Computed values

α′-Ag3In (Pm-3m, cubic), [001]–[110] shear strain: +1.12%
functional: r2SCAN
remark: without LO-TO splitting
highest zone-center phonon: 148 cm⁻¹

CaHg2Sb2 (P-3m1, trigonal)
functional: PBEsol
formation energy: -0.33 eV per atom

InP with an a-Hf0.9Dy0.1O1.95 overlayer
functional: dielectric-dependent PBE0
remark: a learned potential made the glass; this method failed its lab check; 4f levels left out
calculated insulator gap: 6.019 eV

beta-ruthenium tetraphosphide (P-1, triclinic)
functional: rev-vdW-DF2
volume: 15.7 Å³ per atom
experiment: volume = 15.44 Å³/atom (diffraction)

perovskite RbPdF3
functional: r2SCAN
remark: without LO-TO splitting
highest zone-center phonon: 431 cm⁻¹

C8H8Cu2N8 (P21/c, monoclinic), H vacancy, site multiplicity 4, Wyckoff letter e, coordinates 0.07 0.01 0.85
functional: HSE06
remark: further charges may be stable
transition level above valence band (0/-1): 2.80 eV
transition level below conduction band (0/-1): 1.29 eV

RhPt2Ga8 (C2/m, monoclinic)
functional: r2SCAN
plasma frequency: 4.59 eV
rms Fermi velocity: 6.58 ×10⁵ m/s
resistivity times mean free path: 17.0 ×10⁻¹⁶ Ω m²
lowest plasma frequency: 4.06 eV
highest plasma frequency: 5.24 eV
resistivity times mean free path along best axis: 14.7 ×10⁻¹⁶ Ω m²

KMnScS3 (Cmcm, orthorhombic)
functional: r2SCAN
mean spins with what they induce (Mn): 4.83 μB

Nb14MoAl (P4/mmm, tetragonal)
functional: r2SCAN
reflectance (450 nm): 56 %
reflectance (550 nm): 58 %
reflectance (633 nm): 66 %
reflectance (650 nm): 67 %

Y4NiAu3 (Pmm2, orthorhombic)
functional: r2SCAN
states at the Fermi level per eV per atom of its element (Y 4d): 0.84
states at the Fermi level per eV per atom of its element (Ni 3d): 0.23
states at the Fermi level per eV per atom of its element (Au 5d): 0.043

SrPd2AsH (Cmcm, orthorhombic)
functional: r2SCAN
mean Bader charge (Sr): 1.43 e
mean Bader charge (Pd): -0.35 e
mean Bader charge (As): -0.37 e
mean Bader charge (H): -0.36 e

Mg2ZnSeS2 (Cmc21, orthorhombic), temp. 600 K
functional: r2SCAN
cubic forces at classical thermal displacements percent of harmonic: 30
four phonon percent of heat carrying phonons scattering: 17
tunnelling percent of conductivity: 4

Y2Fe7 (R-3m, rhombohedral)
functional: r2SCAN
log moment slope with log volume: 0.73
hydrostatic bulk modulus: 109 GPa

TiCoRuGa (F-43m, cubic)
functional: r2SCAN
plasma frequency: 0.93 eV
rms Fermi velocity: 2.58 ×10⁵ m/s
resistivity times mean free path: 165 ×10⁻¹⁶ Ω m²

(100) CuTe2I surface (P21/c, monoclinic), I-terminated, with Cu beneath, from the bulk band edges
functional: r²SCAN+rVV10
surface electron affinity: 4.94 eV

ScAsS (P-3m1), (0001) surface
functional: r2SCAN
work function: 5.38 eV

AgCuO2 (C2/m, monoclinic), substitutional Cl on the O site
functional: r²SCAN with HSE06 band edges
remark: further charges may be stable
transition level above valence band (+1/0): 0.55 eV
transition level below conduction band (+1/0): 0.34 eV

layered lithium cobalt dioxide (R-3m, rhombohedral)
functional: r²SCAN+U
volume: 8.0 Å³ per atom
experiment: volume = 8.04 Å³/atom (298 K, diffraction)

ferric antimonate (Cmmm, orthorhombic)
functional: r²SCAN+U and HSE06
strongest infrared line: 410 cm-1
strongest infrared line's intensity: 1937 km/mol
total infrared intensity: 5612 km/mol
highest polar longitudinal frequency: 794 cm-1

(111) Mn3GeC surface (Pm-3m, cubic), Mn3Ge-terminated, with C beneath
functional: r2SCAN
work function: 4.26 eV

C34H24N6O10Zn2 (P-1, triclinic)
functional: r²SCAN+rVV10
mean Bader basin volume (N): 14.7 Å³
mean Bader basin volume (H): 5.4 Å³
mean Bader basin volume (Zn): 9.6 Å³
mean Bader basin volume (C): 9.3 Å³
mean Bader basin volume (O): 16.9 Å³

chalcopyrite CuAlTe2 (001) with a zinc-blende AlSb (100) overlayer, fit 4
functional: r²SCAN+rVV10
remark: not checked against measurements
valence offset (film less substrate): -0.31 eV
conduction offset (film less substrate): -0.61 eV

Hf3Rh4 (R-3, rhombohedral)
functional: r2SCAN
volume: 16.6 Å³ per atom

CsPbYI6 (P312, trigonal)
functional: r²SCAN+rVV10
formation energy: -1.34 eV per atom

Y3Pt4Sn4 (Immm, orthorhombic)
functional: r2SCAN
mean Bader basin volume (Y): 15.9 Å³
mean Bader basin volume (Pt): 25.6 Å³
mean Bader basin volume (Sn): 23.0 Å³

GaNbWS5 (P3, trigonal)
functional: r²SCAN+rVV10
magnetic moment: 0.00 μB per atom

CuGaRhO4 (Imma)
functional: r²SCAN+U
mean spins with what they induce (Cu): 1 μB

NbMnRu2 (Fm-3m, cubic)
functional: r2SCAN
remark: metallic, and in good metals electrons carry most of the heat
bulk over shear modulus: 2.31
longitudinal sound speed: 6.01 km/s
transverse sound speed: 3.15 km/s
mean sound speed: 3.52 km/s
Debye temperature: 427 K
minimum lattice thermal conductivity: 1.1 W/(m K)

Ca2EuTaO6 (Pc, monoclinic)
functional: r2SCAN
other spins edge below the valence band top: 0.31 eV
other spins edge above the conduction band bottom: 3.76 eV

CoNi2Pd (R3m, rhombohedral)
functional: r2SCAN
states at the Fermi level per eV per atom of its element (Co 3d): 0.85
states at the Fermi level per eV per atom of its element (Ni 3d): 1.10
states at the Fermi level per eV per atom of its element (Pd 4d): 0.60

Na5Gd4Si4O16F (I-4, tetragonal)
functional: r²SCAN and HSE06
largest shear thickness coupling k2: 0.6 %
largest clamped film e31f: 0.30 C/m²
largest harvesting figure: 0.74 GPa

YP7 (P21/c, monoclinic), negative charge carriers (e⁻)
functional: HSE06+SOC
highest power factor over relaxation time (300 K): 9.8 ×10¹⁰ W/(m K² s)
highest power factor over relaxation time (600 K): 23 ×10¹⁰ W/(m K² s)
highest power factor over relaxation time (900 K): 34 ×10¹⁰ W/(m K² s)